Calculated properties

- NaRu$_4$P$_4$ (Cmmm): r2SCAN+rVV10 computed VBM–CBM gap 0.00 eV
- Li$_2$BaSiS$_4$ (I$\bar{4}$2m): GW (G₀W₀@r2SCAN) computed VBM–CBM gap 4.65 eV
- Li$_2$CN$_2$ (lithium cyanamide) (I4/mmm), +5.4% shear, axes [100] and [001]: GW (G₀W₀@PBE) (remark: doubtful: the step to a band edge, which was taken from another method's bands, may not hold here) computed VBM–CBM gap 5.95 eV
- Pb$_4$PtS$_3$ (Pm$\bar{3}$m): HSE06 computed VBM–CBM gap 0.00 eV
- Ag$_2$MnTeO$_6$ (P$\bar{3}$1c): PBE computed VBM–CBM gap 0.39 eV
- Ba$_2$Mn$_2$SnAs$_4$ (P$\bar{4}$m2): HSE06 computed VBM–CBM gap 0.77 eV
- KVF$_3$ (potassium vanadium trifluoride) (Pm$\bar{3}$m), in the KMgF$_3$ lattice: HSE06 computed VBM–CBM gap 3.08 eV
- cubic copper diselenide: PBEsol computed VBM–CBM gap 0.00 eV [measured: band gap = 0 eV (a metal, no gap)]
- Al$_4$Sb$_3$As (R3m): PBE0 computed VBM–CBM gap 1.75 eV
- fluorite-type PtGa$_2$ (Fm$\bar{3}$m), in the AuGa$_2$ lattice: revPBE computed VBM–CBM gap 0.00 eV [measured: unstrained PtGa2 (CaF2 type, Fm-3m): band gap = 0 eV (a metal, no gap)]
- shandite-type Ni$_3$Sn$_2$S$_2$ (R$\bar{3}$m), +0.75% (0001) biaxial strain: r²SCAN computed VBM–CBM gap 0.00 eV [measured: unstrained Ni3Sn2S2 (R-3m): band gap = 0 eV (metallic, no gap)]
- rhombohedral sodium azide, at a pressure of 1.5 GPa: HSE06@PBE computed VBM–CBM gap 5.20 eV
- Ag$_2$CoCrO$_4$ (P$\bar{3}$m1): r2SCAN+U computed VBM–CBM gap 1.63 eV
- YZnH (P4/nmm): PBEsol computed VBM–CBM gap 0.00 eV
- rocksalt barium telluride (Fm$\bar{3}$m), ε_[001] = +0.75%, uniaxial: PBE0@PBE computed VBM–CBM gap 2.86 eV
- RbNaTe (P4/nmm): DD-r2SCANH with spin-orbit coupling computed VBM–CBM gap 3.57 eV